Calculated properties

Task: estimate the r²SCAN result for MgV4GaC2 (P-6m2, hexagonal).
Answer: calculated bandgap energy 0.0 eV

Task: estimate the HSE06 result for nickel(II) tungstate (P2/c, monoclinic).
Answer: calculated bandgap energy 3.9 eV
Experiment gives it a band gap of 2.97 eV (wolframite).

Task: estimate the HSE06 result for KPd2S3 (R-3m, rhombohedral).
Answer: calculated bandgap energy 1.8 eV

Q: What does r²SCAN+D3(BJ) give for TaPtS4 (P2/m, monoclinic) (at a pressure of 1 GPa)?
A: The calculated bandgap energy is 0.0 eV.

Q: What does HSE06 give for TiP2S6 (P42/m, tetragonal)?
A: The calculated bandgap energy is 1.9 eV.

Q: What does r²SCAN give for scheelite-type YVO4 (I41/a)?
A: The calculated bandgap energy is 3.2 eV.
When YVO4 (I41/amd) is measured, the optical gap is 4.0 eV (approximate absorption edge).

Q: What does vdW-DF2 give for LiCu3TiS4 (P-43m, cubic)?
A: The calculated bandgap energy is 1.4 eV.
In experiments on it, the band gap is 2.23 eV (powder, diffuse reflectance).

Q: What does r²SCAN give for ordered Cs0.5Li0.5I (Immm, orthorhombic)?
A: The calculated bandgap energy is 4.4 eV.

Task: estimate the PBEsol result for MgNi2O5 (Cmcm) (spins ferromagnetic).
Answer: calculated bandgap energy 0.0 eV

Q: What does r²SCAN give for Sr5Bi3O12 (P-1, triclinic)?
A: The calculated bandgap energy is 0.0 eV.

Task: estimate the LDA result for ordered CsK1.5Na0.5H2Br (Amm2, orthorhombic).
Answer: calculated bandgap energy 2.1 eV

Task: estimate the DSH result for Al3PAs2 (P3m1, trigonal).
Answer: calculated bandgap energy 2.2 eV

Task: estimate the HSE06 result for FeRuRh4 (Pmmm).
Answer: calculated bandgap energy 0.0 eV

Q: What does PBEsol+SOC give for YTaSbO (P4/nmm, tetragonal)?
A: The calculated bandgap energy is 0.0 eV.

Task: estimate the HSE06+D3(BJ) result for Pt3PdSe8 (R-3m, rhombohedral).
Answer: calculated bandgap energy 0.0 eV

Q: What does HSE06 give for a cesium tetrabromogallate(001) slab (Pnma, orthorhombic) (10.0 Å thick layer)?
A: The calculated bandgap energy is 4.9 eV.

Task: estimate the r²SCAN result for Zr2AsPS2 (Imm2).
Answer: calculated bandgap energy 0.0 eV

Task: estimate the HSE06 result for TeS (P1, triclinic).
Answer: calculated bandgap energy 1.5 eV

Q: What does DD-r²SCANH with spin-orbit coupling give for CsLiMg3Bi2Se (Aem2, orthorhombic)?
A: The calculated bandgap energy is 1.7 eV.

Q: What does r²SCAN give for ScZr2NiAg2Al3 (Amm2, orthorhombic)?
A: The calculated bandgap energy is 0.0 eV.

Q: What does r²SCAN give for an Au5Ag4(100) slab (I4/mmm, tetragonal) (13.0 Å thick layer)?
A: The calculated bandgap energy is 0.0 eV.

Q: What does HSE06 give for LaTaN2 (R-3m, rhombohedral)?
A: The calculated bandgap energy is 0.0 eV.

Q: What does r²SCAN+U give for NiAuO2 (P63/mmc, hexagonal)?
A: The calculated bandgap energy is 0.0 eV.

Task: estimate the HSE06 result for PdPtSe2O6 (P-1, triclinic) (under uniaxial strain of -3% in the [001] direction).
Answer: calculated bandgap energy 2.4 eV